Computed values

GW (G0W0 from HSE06) predicts that lithium indium telluride (P-3m1) (under uniaxial strain of +0.75% in the [11-20] direction) has a computed lowest direct bandgap of 1.707 eV. Experimentally, unstrained LiInTe2 (tetragonal, I-42d) has a band gap of 1.5 eV (direct).
PBEsol gives SrZrSO6 (P312) a computed lowest direct bandgap of 2.374 eV.
HSE12 predicts that Tl2TeO4 (I4/mmm) has a computed lowest direct bandgap of 3.057 eV and a hole conductivity effective mass (directional harmonic mean) of 0.746 m_0.
HSEsol predicts that Cu2SiS2Te (Imm2) (at 12 GPa) has a computed lowest direct bandgap of 1.902 eV.
WC gives SnAg2BaSe3Te (P1) (biaxially strained by -2% in the (001) plane) (remark: doubtful: the gap is so narrow that the bands may be crossed or inverted) a computed lowest direct bandgap of 0.236 eV.
HSE06 gives Zn6S2Te3Se (P1) (at 4 GPa) a computed lowest direct bandgap of 2.421 eV.
DSH predicts that SrMg2P2 (P-3m1) has a computed lowest direct bandgap of 3.241 eV.
HSE06 predicts that lithium bismuth fluoride (LiBiF4) (I4_1/amd) has a computed lowest direct bandgap of 6.283 eV and a hole conductivity effective mass (directional harmonic mean) of 3.166 m_0.
r²SCANh gives Al2In3P3As2 (Imm2) (constrained to the In3Ga2P3As2 lattice) a computed lowest direct bandgap of 1.994 eV.
GLLB-SC gives scheelite SrWO4 (I41/a) a computed lowest direct bandgap of 7.008 eV.
HSE06 predicts that CsK2Ag3Sb2 (R-3m) has a computed lowest direct bandgap of 1.710 eV.
GW (G0W0 from r²SCAN) predicts that rubidium silver bromide (RbAgBr2) (R-3m) (constrained to the RbKBr2 lattice) has a computed lowest direct bandgap of 4.240 eV.
B1WC gives francium potassium bromide (FrK3Br4) (Cmmm) (constrained to the FrRb3Br4 lattice) a computed lowest direct bandgap of 5.143 eV.
LDA (VWN) gives caesium niobate (R3m) a computed lowest direct bandgap of 3.770 eV.
HSEsol predicts that B5N2PAs2 (R3m) (remark: doubtful) has a computed lowest direct bandgap of 0.732 eV.
HSE06+D3(BJ) gives SnHfS2Se2 (P2/m) (remark: doubtful) a computed lowest direct bandgap of 1.493 eV.
r2SCAN predicts that ZnWO4 (I41/a) has a computed lowest direct bandgap of 2.654 eV.
DD-r²SCANH predicts that cesium thallium vanadium selenide (Cs2TlVSe4) (I-42m) (at 2 GPa) has a computed lowest direct bandgap of 2.692 eV.
N12-SX gives SnGeO4 (Pnc2) a computed lowest direct bandgap of 3.698 eV.
r²SCAN+D4 predicts that Li12As2BiP (Imm2) (under uniaxial strain of -2.4% in the [010] direction) has a computed lowest direct bandgap of 1.683 eV.
LDA gives thallium hexafluoroantimonate (R-3m) a computed lowest direct bandgap of 4.456 eV.
HSE06 gives lead tin selenide (Pb4SnSe5) (R-3m) (at 3 GPa) a computed lowest direct bandgap of 0.291 eV.
r2SCAN gives rubidium tantalate (R-3) (constrained to the KTaO3 lattice) a computed lowest direct bandgap of 4.933 eV.
evGW@r²SCAN gives C10H12N2 (P2_1/c) (at 1.5 GPa) a computed lowest direct bandgap of 6.723 eV.
DSH predicts that Ga2Na6As3P (Cm) has a computed lowest direct bandgap of 1.848 eV.
HSE06+D3 gives chlorine (Cmce) (at 4 GPa) a computed lowest direct bandgap of 4.237 eV.
HSE06 predicts that intermetallic LiScPtSn (F-43m) (biaxially strained by +3% in the (001) plane) has a computed lowest direct bandgap of 1.585 eV.
HSE06+D3(BJ) gives Zr2TiS3Se3 (P3m1) a computed lowest direct bandgap of 1.095 eV.
r2SCAN predicts that MgCa2F6 (P-31m) (-1.5% uniaxial strain along [0001]) has a computed lowest direct bandgap of 7.615 eV.
HSE06 predicts that lithium indium gallium oxide (Li2InGaO4) (I-4) (at 3 GPa) has a computed lowest direct bandgap of 3.996 eV.
rVV10 gives beta-tin(II) selenide (biaxially strained by +1.5% in the (001) plane) a computed lowest direct bandgap of 0.401 eV. As measured, unstrained SnSe (orthorhombic layered, Pnma) has a smallest direct gap of 1.06 eV (single crystal, 300 K, spectroscopic ellipsometry).
PBEsol predicts that antifluorite potassium monoxide has a computed lowest direct bandgap of 2.425 eV.